Formula; Space group; Theory; Remark; Result; lab value
chromium selenide bromide; P-3m1, No. 164; r2SCAN+rVV10; the magnetic order is undecided; "maximum local moment m_max 2.96 μ_B; saturation magnetisation μ_0M_s 0.51 T; ferromagnetic stabilization energy relative to the lowest competing magnetic order 0.0 meV per magnetic atom"; -
grattarolaite (Fe3O3(PO4)); R3m; r2SCAN+U; -; "maximum local moment m_max 3.85 μ_B; saturation magnetisation μ_0M_s 0.00 T; ferromagnetic stabilization energy relative to the lowest competing magnetic order -171 meV per magnetic atom"; ordered moment 4.14 μB (for Fe, at 4.5 K, by neutron diffraction, on a powder)
Ge2RuO6; Pbcn, No. 60; r²SCAN; -; "maximum local moment m_max 1.14 μ_B; saturation magnetisation μ_0M_s 0.00 T; ferromagnetic stabilization energy relative to the lowest competing magnetic order -10.4 meV per magnetic atom"; -
Lu12Y11AgO24(O2)12; Cm, No. 8; HSEsol; the magnetic order is undecided; "maximum local moment m_max 0.67 μ_B; saturation magnetisation μ_0M_s 0.03 T"; -
CoBe6; R-3, No. 148; r²SCAN; -; "maximum local moment m_max 0.94 μ_B; saturation magnetisation μ_0M_s 0.21 T; spin polarization ratio at the Fermi energy (absolute value) 2 %; ferromagnetic stabilization energy relative to the lowest competing magnetic order 12.1 meV per magnetic atom"; -
BiPtO4; R-3, No. 148; r2SCAN+rVV10; the magnetic order is undecided; "maximum local moment m_max 0.25 μ_B; saturation magnetisation μ_0M_s 0.00 T; spin polarization ratio at the Fermi energy (absolute value) 8 %; ferromagnetic stabilization energy relative to the lowest competing magnetic order -4 meV per magnetic atom"; -
YMn3Ga2; P6/mmm, No. 191; r²SCAN; -; "maximum local moment m_max 3.63 μ_B; saturation magnetisation μ_0M_s 0.00 T; spin polarization ratio at the Fermi energy (absolute value) 0.00 %; ferromagnetic stabilization energy relative to the lowest competing magnetic order -83 meV per magnetic atom"; -
BiCrGeO5; P212121, No. 19; r2SCAN+U+rVV10; the magnetic order is undecided; "maximum local moment m_max 2.42 μ_B; saturation magnetisation μ_0M_s 0.38 T; ferromagnetic stabilization energy relative to the lowest competing magnetic order 0.0 meV per magnetic atom"; -